Simulation summary

Nb3Au2 (I4/mmm) by HSE06 → density of states within about 0.2 eV of the Fermi energy 0.517 states/eV per atom
CuZn2WAs4 (I-42m) by PBEsol → density of states within about 0.2 eV of the Fermi energy 0.508 states/eV per atom, Hill-averaged shear modulus GH 4.03 GPa, isotropic Young's modulus in the Voigt–Reuss–Hill (VRH) scheme 11.86 GPa, C11 80.40 GPa, C12 71.85 GPa, C13 64.57 GPa
WRh (Pmma), +2.4% biaxial strain parallel to (010) by PBEsol → density of states within about 0.2 eV of the Fermi energy 0.758 states/eV per atom, average vF 5.105 10⁵ m/s, strain energy Es 34.36 meV per atom, average in-plane stress (σxx + σyy)/2 (tensile > 0) 15.34 GPa
Nb2AuC (R-3m) by WC → density of states within about 0.2 eV of the Fermi energy 0.510 states/eV per atom, average vF 4.712 10⁵ m/s
ordered Sn0.5Ge0.25Si0.25P (I-4) by PBEsol → density of states within about 0.2 eV of the Fermi energy 0.159 states/eV per atom
ScCo2Sn (Fm-3m), +1.5% biaxial strain in the (001) plane by PBEsol → density of states within about 0.2 eV of the Fermi energy 0.405 states/eV per atom, average vF 3.944 10⁵ m/s, spin polarisation of the electronic states near the Fermi level 75.64 %, largest single-site spin moment (m_max) 0.634 μB, strain energy Es 5.109 meV per atom, average in-plane stress (σxx + σyy)/2 (tensile > 0) 3.698 GPa [observed: unstrained ScCo2Sn (Fm-3m): ordered moment = 0.55 μB (for Co, magnetization at 5 K)]
CoNiInSb (1 0 0) (P21), 9.7 Å thick layer by PBEsol → density of states within about 0.2 eV of the Fermi energy 0.882 states/eV per atom
hexagonal Sc3In by r²SCAN+rVV10 → density of states within about 0.2 eV of the Fermi energy 1.761 states/eV per atom
Zn3Al2 (I4/mmm) by LDA → density of states within about 0.2 eV of the Fermi energy 0.274 states/eV per atom
RbLaV2O6 (Fm-3m) by r²SCAN → density of states within about 0.2 eV of the Fermi energy 0.339 states/eV per atom
MgTiRh4Zn2 (P4/mmm), +2.4% shear strain between [100] and [001] by PBEsol → density of states within about 0.2 eV of the Fermi energy 0.379 states/eV per atom, strain energy Es 2.552 meV per atom, shear stress τ 2.474 GPa
PtAuCuIn (1 0 0) (I-4m2), 4.0 Å thick layer by PBEsol (remark: doubtful) → density of states within about 0.2 eV of the Fermi energy 0.379 states/eV per atom
WMoRuPt (Pmmm), on the lattice of NbMoRuPt by LDA → density of states within about 0.2 eV of the Fermi energy 0.596 states/eV per atom, average vF 5.545 10⁵ m/s
RhCuAl2 (P4/mmm) by WC → density of states within about 0.2 eV of the Fermi energy 0.295 states/eV per atom, average vF 7.332 10⁵ m/s, Hill-averaged shear modulus GH 73.18 GPa, isotropic Young's modulus in the Voigt–Reuss–Hill (VRH) scheme 191.1 GPa, C11 223.9 GPa, C12 131.5 GPa
Y2Ni3B6 (0 1 0) (Cmmm), 12.9 Å thick layer by PBEsol → density of states within about 0.2 eV of the Fermi energy 0.501 states/eV per atom
Ni4Zn, slab cut parallel to the (110) plane, thickness ≈ 12 Å, indexed as {210} in the underlying cubic cell by HSE06 → density of states within about 0.2 eV of the Fermi energy 0.276 states/eV per atom, spin polarisation of the electronic states near the Fermi level -3.45 %, largest single-site spin moment (m_max) 0.976 μB
ordered Hf0.5Zr0.5B2 (11-20) (P6/mmm), 4.7 Å thick layer by PBEsol → density of states within about 0.2 eV of the Fermi energy 0.385 states/eV per atom
ZrVW (Imma), +2.4% [001] uniaxial strain, lateral dimensions fixed by PBEsol → density of states within about 0.2 eV of the Fermi energy 1.214 states/eV per atom, strain energy Es 7.090 meV per atom, uniaxial stress (tension positive) 5.606 GPa
Pd5In (P-6m2) by r²SCAN → density of states within about 0.2 eV of the Fermi energy 1.417 states/eV per atom, polarization-averaged intraband plasma energy 3.801 eV, intraband plasma energy for polarisation parallel to the basal plane 4.153 eV, c-axis Drude plasma frequency 2.974 eV, ρ × λ (directional average) 11.20 10⁻¹⁶ Ω m², in-plane ρλ product 9.202 10⁻¹⁶ Ω m²
FeGaIn (Pmmm), in the unit cell of FeGaAl by rMS-RPBEl → density of states within about 0.2 eV of the Fermi energy 0.622 states/eV per atom, average vF 4.461 10⁵ m/s, spin polarisation of the electronic states near the Fermi level -21.91 %, largest single-site spin moment (m_max) 0.961 μB
TaMo6Cr (Cmmm) by vdW-DF2 → density of states within about 0.2 eV of the Fermi energy 0.673 states/eV per atom
Sc6AlSn (P4/mmm) by r²SCAN-L → density of states within about 0.2 eV of the Fermi energy 1.776 states/eV per atom
W3Ag2Ni (P4/mmm) by HSE06 → density of states within about 0.2 eV of the Fermi energy 0.595 states/eV per atom, Hill-averaged shear modulus GH 69.06 GPa, isotropic Young's modulus in the Voigt–Reuss–Hill (VRH) scheme 187.8 GPa, C11 439.9 GPa, C12 126.1 GPa, C13 151.0 GPa
CrRh (Pmma) by BLYP → density of states within about 0.2 eV of the Fermi energy 1.169 states/eV per atom, average vF 3.159 10⁵ m/s
nickel germanide (NiGe) (P4/nmm), in the unit cell of NiSi by LDA → density of states within about 0.2 eV of the Fermi energy 0.272 states/eV per atom, average vF 6.644 10⁵ m/s
BaPbScTiO6 (F-43m) by HSE06 → density of states within about 0.2 eV of the Fermi energy 0.282 states/eV per atom, spin polarisation of the electronic states near the Fermi level -100 %, largest single-site spin moment (m_max) 0.195 μB
Pt3Cu2 (1 1 0) (P4/m), 17.2 Å thick layer by HSE06 → density of states within about 0.2 eV of the Fermi energy 0.549 states/eV per atom
Sn2Cd3SSe4 (R3m) by LDA → density of states within about 0.2 eV of the Fermi energy 0.100 states/eV per atom
Ba5Mg (C2/m) by AM05 → density of states within about 0.2 eV of the Fermi energy 1.592 states/eV per atom
MnRh2In (P4/mmm), +2% biaxial strain in the (001) plane by HSE06 → density of states within about 0.2 eV of the Fermi energy 0.206 states/eV per atom, spin polarisation of the electronic states near the Fermi level -14.38 %, largest single-site spin moment (m_max) 4.346 μB, strain energy Es 9.891 meV per atom, average in-plane stress (σxx + σyy)/2 (tensile > 0) 4.992 GPa
HfTa (Pm-3m), -2.25% biaxial strain parallel to (001) by HSE06 → density of states within about 0.2 eV of the Fermi energy 1.494 states/eV per atom, average vF 4.713 10⁵ m/s, average in-plane stress (σxx + σyy)/2 (tensile > 0) 2.450 GPa
Ti2Si (P-62m) by TPSS → density of states within about 0.2 eV of the Fermi energy 0.560 states/eV per atom